Simulation summary

| formula | symmetry | functional | r²SCAN energy gap with spin-orbit interaction [eV] | lab value |
|---|---|---|---|---|
| As1 P1 Sn1 Sr2 | #11 | r2SCAN + spin-orbit coupling | 0.56 | - |
| K2 Mg2 S1 Se2 | #12 | r2SCAN + spin-orbit coupling | 3.09 | - |
| Nb1 O8 P2 Tl1 | #12 | r2SCAN + spin-orbit coupling | 2.92 | - |
| Li2BaCaP2 | P-3m1 | r2SCAN + spin-orbit coupling | 1.06 | - |
| BaGeSe2 | Pmc21 | r2SCAN + spin-orbit coupling | 1.00 | - |
| Ca1 O1 | #194 | r2SCAN + spin-orbit coupling | 3.63 | Ca1 O1 (Fm-3m): band gap = 7.0 eV |
| ordered W0.75Mo0.25Te0.5Se1.5 | #187 | r2SCAN + spin-orbit coupling | 0.80 | - |
| pyrite-type SnO2 | - | r2SCAN + spin-orbit coupling | 1.60 | SnO2 (rutile, P42/mnm): band gap = 3.8 eV (powder, UV-vis-NIR diffuse reflectance) |
| C35H24N2O14Rh2 | #2 | r2SCAN + spin-orbit coupling | 1.60 | - |
| P2 Se6 Sr2 | #148 | r2SCAN + spin-orbit coupling | 2.47 | - |
| BaBe2Ge2O7 | Pmn21 | r2SCAN + spin-orbit coupling | 4.94 | - |
| Cs1 Se2 Y1 | #194 | r2SCAN + spin-orbit coupling | 2.12 | - |
| Al1 S1 Si1 | #166 | r2SCAN + spin-orbit coupling | 1.12 | - |
| BaGeSe3 | Cmce | r2SCAN + spin-orbit coupling | 1.21 | - |
| RbCdBrCl2 | P4/mmm | r2SCAN + spin-orbit coupling | 2.07 | - |
| Ca2 F2 Po1 | #139 | r2SCAN + spin-orbit coupling | 1.50 | - |
| Mg3ZnO4 | P4/mmm | r2SCAN + spin-orbit coupling | 3.37 | - |
| Sr14Sn3As12 | R3 | r2SCAN + spin-orbit coupling | 1.18 | - |
| Br3 Cs1 Ga1 | #14 | r2SCAN + spin-orbit coupling | 3.67 | - |
| Bi1 O8 Se2 Tl1 | #148 | r2SCAN + spin-orbit coupling | 3.25 | - |
| Ag1 Bi4 F13 | #82 | r2SCAN + spin-orbit coupling | 3.49 | - |
| As1 La1 O4 | #141 | r2SCAN + spin-orbit coupling | 4.87 | - |
| C4H7ON | #2 | r2SCAN + spin-orbit coupling | 5.26 | - |
| C16H15NOS | #1 | r2SCAN + spin-orbit coupling | 2.06 | - |
| N7 P4 Tl1 | #31 | r2SCAN + spin-orbit coupling | 3.90 | - |
| C34H42Si4 | P-1 | r2SCAN + spin-orbit coupling | 1.30 | - |
| C8H12N2S4 | #14 | r2SCAN + spin-orbit coupling | 3.94 | - |
| C12H12Br4O2 | #15 | r2SCAN + spin-orbit coupling | 3.53 | - |
| corundum-type In2O3 | - | r2SCAN + spin-orbit coupling | 1.80 | optical gap = 3.7 eV (corundum (α)) |
| Al1 In1 Se5 Sr2 | #36 | r2SCAN + spin-orbit coupling | 1.71 | - |
| ordered Mg0.25Hg0.25Zn0.5S | #121 | r2SCAN + spin-orbit coupling | 2.05 | - |
| Sr3ScAs3 | Cmce | r2SCAN + spin-orbit coupling | 1.51 | - |